Computed values

Q: What does PBEsol+DMFT give for In2AuTi (space group P4/mmm) (under uniaxial strain of -3.6% in the [001] direction)?
A: The largest long-lived d-shell local moment in the paramagnetic state is 0.257 Bohr magnetons, the largest instantaneous d-shell moment m_inst is 1.714 Bohr magnetons and the quasiparticle mass enhancement is 1.230.

Task: estimate the r²SCAN+rVV10 result for ordered Ga0.875Al0.125Bi (space group F-43m).
Answer: particle elongation (Gibbs–Wulff construction) 1, ECS flatness 1, average surface energy of the equilibrium crystal shape 0.54 J m⁻², E_f of a 5 nm nanoparticle 0.147 eV/atom and sphericity of the equilibrium crystal shape 0.92

Q: What does r²SCAN+rVV10 give for Bi3Sr5 (space group P63/mcm)?
A: The N(E_F) is 0.053 per eV per atom.

Q: What does r²SCAN+rVV10 give for C16H4AgCl4N8 (space group I41/a)?
A: The free-carrier plasma energy without interband screening is 0.86 eV, the lowest principal unscreened plasma frequency is 0.37 eV, the lowest plasmon energy ħω_pl is 0.55 eV, the interband threshold energy E_ib is 0.58 eV, the transparency bandwidth above the plasmon resonance is 0.03 eV and the solar absorptance of an opaque sample is 82 %.

Q: What does DFT (PBEsol) give for In2Co2Ir2ZrHf (space group P-4m2)?
A: The lowest ω_opt(Γ) (< 0 if imaginary) is 79.70 1/cm.

Q: What does r2SCAN meta-GGA give for Mo2VTa (space group P4/mmm)?
A: The Re(ε) at 633 nm is 0.23 and the optical dielectric constant (imaginary part, 633 nm) is 22.

Task: estimate the r²SCAN+rVV10 with HSE06 band edges result for P42/mnm TiO2(110) on P63/mmc BN(0001).
Answer: VBO (TiO2 − BN) -1.45 eV and CBO (TiO2 − BN) -3.59 eV

Q: What does r²SCAN+U give for CrWF6 (space group R-3)?
A: The elastic constant C15 is -12.9 GPa.

Task: estimate the r2SCAN meta-GGA result for Ag2CdSnS4 (space group Pm) (+4.5% uniaxial strain along [100]) (remark: doubtful).
Answer: lowest ω_opt(Γ) (< 0 if imaginary) 27.00 1/cm

Task: estimate the r2SCAN meta-GGA result for Al7Ag (space group Fm-3m).
Answer: D(E) averaged from about 0.2 eV below to about 0.2 eV above E_F 0.276 states/eV per atom

Task: estimate the DFT (PBEsol) result for AlAgLa4 (space group P4/mmm).
Answer: cell volume per atom 28.2 A^3/atom

Task: estimate the Boltzmann equation in r²SCAN result for MgKBO3 (space group P213).
Answer: coherence fraction κ_C/(κ_P + κ_C) at 300 K from r2SCAN BTE calculations 15.78 %, max-to-min anisotropy ratio of the phonon thermal conductivity at 300 K from r²SCAN BTE calculations 1.00, r2SCAN BTE phonon thermal conductivity κ_ph in the direction of poorest heat conduction at 300 K 2.43 W/(m K), mean fractional phonon linewidth at T = 300 K from r²SCAN Boltzmann transport calculations 3.10 % and mean κ_lat at T = 300 K obtained by solving the phonon Boltzmann equation with r2SCAN force constants 2.43 W/(m K)

Task: estimate the r²SCAN+rVV10 shifted to the HSE06 gap result for Ca2SeI2 (space group R-3m).
Answer: n_∞ 2.05, electronic part of the relative permittivity (ε_el) 4.21, index of refraction at 589 nm 2.12, optical birefringence (λ → ∞) 0.008, birefringence Δn at 589 nm 0.010 and Abbe's number 20

Task: estimate the r2SCAN meta-GGA result for CaCr6Ge6 (space group Amm2).
Answer: 3d orbital population per Cr atom (occupied states) 5.1, DOS-weighted average of E − E_F over occupied Cr 3d states -2.26 eV, 4s orbital population per Ge atom (occupied states) 1.5, DOS-weighted average of E − E_F over occupied Ge 4s states -8.87 eV, 4p orbital population per Ge atom (occupied states) 3.0 and DOS-weighted average of E − E_F over occupied Ge 4p states -3.24 eV

Q: What does r²SCAN+rVV10 give for SnIn2NiTe (space group P4/mmm)?
A: The free-carrier plasma energy without interband screening is 2.86 eV, the lowest principal unscreened plasma frequency is 2.62 eV, the lowest plasmon energy ħω_pl is 12.26 eV, the solar absorptance of an opaque sample is 41 %, the visible light transmittance of a 10 nm film is 12 % and the width of the hyperbolic region is 0.00 eV.

Q: What does r2SCAN meta-GGA give for ZnBa3Sb2O9 (space group P-3m1)?
A: The cell volume per atom is 13.7 A^3/atom.
Measurements on ZnBa3Sb2O9 (P63/mmc) find a volume of 14.29 Å³/atom (diffraction).